Computed values

[r²SCAN+rVV10] orthorhombic Br4KTl3 (#65): electron effective mass mn* (density of states) = 0.50 m_0, conduction-band effective DOS at 300 K = 9e+18 per cm³, ΔE to next CB = 0.24 eV, hole effective mass mp* = 0.42 m_0, mdh* = 0.53 m_0, valence band effective density of states Nv at 300 K = 9.8e+18 per cm³
[r²SCAN] tetragonal LaMgSn6 (#123): interband ε2 at 3 eV = 15, interband ε2 at 5 eV = 4.4
[r²SCAN+rVV10] monoclinic C6H6CdCl2N4 (#14): ΔE_hull = 156 meV per atom, energy of cohesion = 4.67 eV/atom, crystal density = 2.35 g/cm3
[r²SCAN+rVV10] monoclinic AgNbTe2 (#8): mean Bader basin volume V_Bader of Ag = 21.9 Å^3, mean Bader basin volume V_Bader of Nb = 16.0 Å^3, mean Bader basin volume V_Bader of Te = 30.0 Å^3
[r²SCAN] orthorhombic GaNiPt4 (#65) (remark: metallic, and in good metals electrons carry most of the heat): B/G = 3.12, longitudinal acoustic velocity = 4.39 km/s, transverse wave speed cT = 2.08 km/s, average elastic wave velocity vm = 2.34 km/s, T_Debye = 287 K, minimum phonon thermal conductivity = 0.81 W/(m·K)
[r²SCAN] Mg2ZnN2 (I4/mmm): crystal density = 3.99 g/cm3, energy above the convex hull of competing phases = 63 meV per atom, energy of cohesion = 3.51 eV/atom
[r²SCAN] tetragonal Al2Ba2Sn5 (#123): hyperbolic spectral bandwidth Δ(ħω) = 0.00 eV, ⟨ε2^inter⟩ (800–2500 nm) = 49
[N12] monoclinic AuIn2Sn (#6), fixed AuAgIn2 cell: N(E) within ~0.2 eV of EF = 0.377 states/eV per atom, mean Fermi velocity ⟨vF⟩ = 9.860 10⁵ m/s
[r²SCAN+rVV10] botallackite (ClCu2H3O3): average self-force constant of Cu = 218 N/m, average self-force constant of O = 409 N/m, average self-force constant of H = 260 N/m, average self-force constant of Cl = 43 N/m
[r²SCAN+rVV10] monoclinic AgInMg2Se4 (010) surface (#8), outermost layer AgInMg2Se4, subsurface AgInMg2Se4: E_surf = 0.5 J/m²
[r²SCAN] orthorhombic Hf5Ir3Y2 (#36): density of states at the Fermi level = 0.80 per eV per atom
[r²SCAN] tetragonal Cu2NaPSe4 (#121): electron effective mass mn* (density of states) = 0.21 m_0, conduction-band effective DOS at 300 K = 2.4e+18 per cm³, ΔE to next CB = 0.83 eV, hole effective mass mp* = 0.85 m_0, mdh* = 1.4 m_0, valence band effective density of states Nv at 300 K = 4.2e+19 per cm³
[r²SCAN] rhombohedral B6Ba2O12Pb (#167), calculated at 300 K: ρc_v = 1.89 MJ/(m³ K)
[SCAN] B2PSb (R3m): calculated Eg (direct) = 1.763 eV
[r²SCAN+rVV10] LiCl3 (P21/m): mean Bader basin volume V_Bader of Li = 3.6 Å^3, mean Bader basin volume V_Bader of Cl = 28.3 Å^3
[MN12-SX] r-BN, at 2 GPa: calculated Eg = 5.3 eV [experiment: BN (3-layer polytype, R3m) at ambient pressure: optical gap 5.95 eV (8 K, micro-photoluminescence)]
[r²SCAN + SOC] ScSiSe3 (R-3), electrons: 600 K Seebeck coefficient when doped to 1e+18 carriers per cubic centimeter = -699 uV/K, 600 K Seebeck coefficient when doped to 1e+19 carriers per cubic centimeter = -500 uV/K, 600 K Seebeck coefficient when doped to 1e+20 carriers per cubic centimeter = -303 uV/K, 600 K Seebeck coefficient when doped to 1e+21 carriers per cubic centimeter = -117 uV/K
[r²SCAN with HSE06 band edges] monoclinic CaO2 (#15), sulfur dopant on an oxygen site (SO) (remark: further charges may be stable): (+/0) CTL above the VBM = 1.06 eV, donor ionization energy (+/0) = 4.11 eV
[r²SCAN+rVV10] hexagonal O6Sn3W (#173): shear modulus μ = 15 GPa, Young's modulus = 40 GPa
[r²SCAN+rVV10] hexagonal KMo3S3 (#176): Mo quadrupolar coupling magnitude = 3.60 MHz, max. NQR freq. (Mo) = 0.975 MHz, principal component of the electric field gradient at the sulfur site = -2.79 ×10²¹ V/m², quadrupole asymmetry parameter for sulfur = 0.09, S quadrupolar coupling magnitude = 4.69 MHz, max. NQR freq. (S) = 2.35 MHz
[r²SCAN] SrMg2Ga2N4 (Cm): ΔE_hull = 0.0 meV per atom, energy of cohesion = 4.17 eV/atom, crystal density = 4.77 g/cm3 [experiment: SrMg2Ga2N4 (tetragonal, I4/m): density 4.77 g/cm³ (173 K, calculated from X-ray cell)]
[r²SCAN+rVV10] TbHg (110) [Pm-3m] deposited on Mo3Si (100) [Pm-3n], lattice match 2: interface separation energy = 2.86 J/m², shortest nearest-neighbour distance across the interface = 2.66 Å, contact potential difference Φ(TbHg) − Φ(Mo3Si) = -0.375 eV
[r²SCAN + SOC] MoTe2 (P21/m) (remark: The undoped crystal's own electrons and holes change the coefficient by 10 μV/K or more up to 10²⁰ per cm³ at 300 K, up to 10²¹ at 600 K and up to 10²¹ at 900 K, and the second set's often at heavier doping and lower temperature too. Those values, of which some even have their sign reversed, hang on the overlap, and on giving electrons and holes the same relaxation time. r2SCAN can close a real gap. HSE06 gives these bands no gap): 300 K intrinsic carrier concentration = 1.5e+20 per cm³, 600 K intrinsic carrier concentration = 2.8e+20 per cm³, 900 K intrinsic carrier concentration = 4.5e+20 per cm³
[PBEsol] orthorhombic AlMo2Ni (#65): lowest optical phonon frequency at Γ (imaginary shown as negative) = 18.65 1/cm